{"compound": "BrCl4GaPb", "space_group": "C2/m", "method": "r2SCAN+rVV10", "6s-projected electron count per Pb site in the occupied bands": 2.0, "occupied Pb 6s band centre relative to the VBM [eV]": -5.96, "6p-projected electron count per Pb site in the occupied bands": 1.3, "4s-projected electron count per Ga site in the occupied bands": 0.8, "occupied Ga 4s band centre relative to the VBM [eV]": -8.41, "4p-projected electron count per Ga site in the occupied bands": 1.5}
{"compound": "CaNi2Sb2", "space_group": "P4/nmm", "method": "r2SCAN meta-GGA", "width of the hyperbolic frequency range [eV]": 0.00, "interband ε_2 averaged over 800–2500 nm": 28}
{"compound": "S4SnZr", "space_group": "Cm", "method": "rev-vdW-DF2", "enthalpy of formation [eV atom⁻¹]": -1.04}
{"compound": "Cr11K3S18", "space_group": "C2/m", "method": "r2SCAN meta-GGA", "distance to the convex hull [meV per atom]": 0.0, "crystal binding energy relative to isolated atoms [eV atom⁻¹]": 4.11, "ρ [g/cm^3]": 3.48}
{"compound": "amorphous 50Al2O3-50Sc2O3 (mol%)", "method": "r2SCAN+rVV10", "remark": "a learned potential made the glass", "mass density [g/cm^3]": 3.46}
{"compound": "SiC7", "space_group": "Cm", "method": "SCAN", "calculated bandgap [eV]": 2.20}
{"compound": "Hf2Se", "space_group": "P6_3/mmc", "method": "PBEsol with spin–orbit coupling", "high-energy cut-off of the phonon spectrum [meV]": 28}
{"compound": "LiS8", "space_group": "C2", "method": "SCAN+rVV10", "calculated bandgap [eV]": 0.00}
{"compound": "CaCd3O4", "space_group": "Cmmm", "method": "r2SCAN meta-GGA", "enthalpy of formation [eV atom⁻¹]": -1.76}
{"compound": "BeCdSe2", "space_group": "Pna2_1", "method": "DFT (PBEsol)", "enthalpy of formation [eV atom⁻¹]": -0.66}
{"compound": "double perovskite Ba2INaO6", "method": "HSE06+BSE", "E_b^exc of the direct-exciton ground state [eV]": 1.111, "n_BSE(589 nm)": 1.916}
{"compound": "As2In5P3", "space_group": "C2", "measured": "As2In5P3 (alloy, F-43m): band gap = 0.93 eV (film, 4 K, photoluminescence)", "method": "DD-RSH-CAM", "calculated lowest direct bandgap [eV]": 0.915}
{"compound": "Mg6PdSn2", "space_group": "P-62m", "method": "r2SCAN meta-GGA", "N(E_F) with SOC [per eV per atom]": 0.34}
{"compound": "Ba2AlAu", "space_group": "Amm2", "method": "DFT (PBEsol)", "remark": "without LO-TO splitting", "highest Γ-point phonon frequency [cm⁻¹]": 274}
{"compound": "CLa3Sn", "space_group": "P-1", "method": "r2SCAN meta-GGA", "density of electronic states at ε_F [per eV per atom]": 0.66}
{"compound": "Ba3Fe2O9Ru", "space_group": "P6_3mc", "method": "r2SCAN+U", "electric field gradient V_zz at Ru [×10²¹ V/m²]": -6.64, "EFG asymmetry (Ru)": 0.00, "magnitude of the Ru quadrupole coupling constant [MHz]": 73.8, "Ru NQR frequency ν_NQR (highest line) [MHz]": 22.1}
{"compound": "LaPdAs", "space_group": "P63/mmc", "method": "r2SCAN meta-GGA", "bulk elastic modulus [GPa]": 99}
{"compound": "Ga5RhSc3", "space_group": "P-62m", "method": "r2SCAN meta-GGA", "R at λ = 450 nm [%]": 51, "R at λ = 550 nm [%]": 54, "R at λ = 633 nm [%]": 51, "R at λ = 650 nm [%]": 50}
{"compound": "cubic NiSi2(110) deposited on cubic SiC2N4(110)", "method": "r2SCAN+rVV10 with HSE06 band edges", "remark": "this method failed a lab check: a barrier's change between two metals on one substrate", "Schottky barrier to the conduction band [eV]": 2.76, "Schottky barrier to the valence band [eV]": 2.80}
{"compound": "AlGaPt2Zr2", "space_group": "P-6m2", "system": "Hg-on-Ga substitution, on 1 of 6 sublattice sites", "method": "r2SCAN+rVV10+SOC", "average DOS within approximately ±0.4 eV of the Fermi level [states/eV per atom]": 0.600}
{"compound": "YZn2", "space_group": "Fd-3m", "method": "r2SCAN meta-GGA", "ħω_p (intraband, unscreened) [eV]": 4.19, "lowest volume plasmon energy E_p [eV]": 13.46, "LSPR quality factor −ε′/ε″ (λ = 633 nm)": 0.80, "solar absorptance α_s (opaque) [%]": 35, "luminous transmittance T_lum for a 10 nm thin film [%]": 35, "interband ε_2 averaged over 800–2500 nm": 53}
{"compound": "C3H8AgN5S3", "space_group": "C2/c", "method": "r2SCAN+rVV10", "electric field gradient V_zz at Ag [×10²¹ V/m²]": -12.3, "EFG asymmetry (Ag)": 0.96}
{"compound": "Ti(0001)/Al2O3(100) (β-gallia structure) interface", "method": "r2SCAN+rVV10", "interface distance d_int [Å]": 2.17}
{"compound": "Cu2Ga2Zr", "space_group": "I4/mmm", "method": "r2SCAN meta-GGA", "ħω_p (intraband, unscreened) [eV]": 5.59, "unscreened plasma energy (minimum over polarisation directions) [eV]": 5.24, "lowest volume plasmon energy E_p [eV]": 15.56, "LSPR quality factor −ε′/ε″ (λ = 633 nm)": 0.02, "solar absorptance α_s (opaque) [%]": 43, "luminous transmittance T_lum for a 10 nm thin film [%]": 33}
{"compound": "Ga7In3", "space_group": "C2/m", "method": "r2SCAN meta-GGA", "5s-projected electron count per In site in the occupied bands": 1.2, "DOS-weighted average of E − E_F over occupied In 5s states [eV]": -4.66, "5p-projected electron count per In site in the occupied bands": 1.6, "DOS-weighted average of E − E_F over occupied In 5p states [eV]": -3.80, "4s-projected electron count per Ga site in the occupied bands": 1.2, "DOS-weighted average of E − E_F over occupied Ga 4s states [eV]": -5.70}
{"compound": "Ba2Pd2Sn", "space_group": "Immm", "method": "r2SCAN meta-GGA", "plasma frequency ω_p [eV]": 3.61, "root-mean-square Fermi velocity [×10⁵ m/s]": 5.11, "ρ·λ [×10⁻¹⁶ Ω m²]": 21.2, "minimum plasma energy ħω_p [eV]": 1.55, "ω_p,max [eV]": 4.87, "ρλ product along the best axis [×10⁻¹⁶ Ω m²]": 13.1}
{"compound": "BeCs2SiTe4", "space_group": "C2", "method": "HSE06 hybrid DFT", "calculated bandgap [eV]": 2.24}
{"compound": "Mn3SnC", "space_group": "Pm-3m", "method": "r2SCAN meta-GGA", "logarithmic derivative of the magnetic moment with respect to volume": 1.01, "bulk modulus (K) [GPa]": 94.2}
{"compound": "BaCoO7P2", "space_group": "P2_1/c", "method": "r2SCAN+U", "distance to the convex hull [meV per atom]": 7, "ρ [g/cm^3]": 4.11}
{"compound": "C8H13I2NO", "space_group": "P2_1", "method": "r2SCAN+rVV10", "bulk elastic modulus [GPa]": 11}
{"compound": "amorphous 40Ta2O5-26.7SiO2-25.2HfO2-8.1Al2O3 (mol%)", "method": "r2SCAN+rVV10", "remark": "a learned potential made the glass; this method failed its lab check; its conductivities tend to be low", "vibrational thermal conductivity at 100 K in the Allen–Feldman model [W/mK]": 0.333, "vibrational thermal conductivity at 150 K in the Allen–Feldman model [W/mK]": 0.446, "vibrational thermal conductivity at 200 K in the Allen–Feldman model [W/mK]": 0.529, "vibrational thermal conductivity at 250 K in the Allen–Feldman model [W/mK]": 0.592, "vibrational thermal conductivity at 400 K in the Allen–Feldman model [W/mK]": 0.705, "vibrational thermal conductivity at 500 K in the Allen–Feldman model [W/mK]": 0.744}
{"compound": "BrCdCl2Tl", "space_group": "Cmcm", "method": "r2SCAN+rVV10 shifted to the HSE06 gap", "RI at 589 nm (along a)": 2.03, "refractive index at 589 nm for light polarized along b": 2.08, "refractive index n_c at 589 nm": 2.08}